Simulation summary

| Compound | Space group | System | Method | Remark | Result | measured |
|---|---|---|---|---|---|---|
| BaN | No. 12 | - | r²SCAN+rVV10 | - | nearest neighbours (N–N) 1.23 Å; nearest neighbours (Ba–N) 2.64 Å | - |
| Ho5Si3B | P63/mcm | - | r2SCAN meta-GGA | - | nearest neighbours (Ho–B) 2.57 Å; nearest neighbours (Ho–Si) 2.95 Å | - |
| CdF2(111)–Au(111) interface | - | - | r²SCAN+rVV10 | this method failed a lab check: a work of adhesion's change between two substrates | work of separation 0.620 J/m²; work of adhesion (at most twice the metal's surface energy) 0.624 J/m²; contact angle 119 degrees | - |
| BaInAsO | No. 26 | hole carriers | HSE06 + spin-orbit coupling | - | Seebeck coefficient at 600 K (doping 1e+18 per cm³) 593 μV/K; Seebeck coefficient at 600 K (doping 1e+19 per cm³) 395 μV/K; Seebeck coefficient at 600 K (doping 1e+20 per cm³) 206 μV/K; Seebeck coefficient at 600 K (doping 1e+21 per cm³) 58 μV/K | - |
| tin diselenide | No. 166 | - | r²SCAN+rVV10 | - | energy above hull 6 meV/atom; cohesive energy 3.39 eV/atom; density 5.72 g/cm³; formation energy with spin-orbit coupling -0.433 eV/atom | SnSe2 (P-3m1): cohesive energy 3.03 eV per atom (heats of formation), formation enthalpy -120 kJ/mol, or -0.43 eV/atom (298 K, thermochemical tables); SnSe2 (trigonal, P-3m1): density 6.01 g/cm³ |
| Ba3SnTeS4 | No. 63 | F substitutional on S (FS), on the 8f position with (x, y, z) = (0, 0.11, 0.55) | r²SCAN+rVV10 with HSE06 band edges | - | transition level above valence band (+1/-1) 1.15 eV; transition level below conduction band (+1/-1) 1.61 eV | - |
| Mo2SSe3 | Pmc21 | sheet, 1 layer | r²SCAN+D3(BJ) | - | cleavage energy 0.5 J/m² | - |
| RbCu2TaTe4 | Ama2 | holes | r²SCAN + spin-orbit coupling | The undoped crystal's own electrons and holes change the coefficient by 10 μV/K or more up to 10¹⁸ per cm³ at 900 K, and the second set's often at heavier doping and lower temperature too. Those values hang on the gap, and on giving electrons and holes the same relaxation time. r2SCAN usually makes a gap too narrow. HSE06 gives these bands a gap of 1.70 eV | highest power factor over relaxation time (300 K) 7.5 ×10¹⁰ W/(m K² s); highest power factor over relaxation time (600 K) 17 ×10¹⁰ W/(m K² s); highest power factor over relaxation time (900 K) 24 ×10¹⁰ W/(m K² s) | - |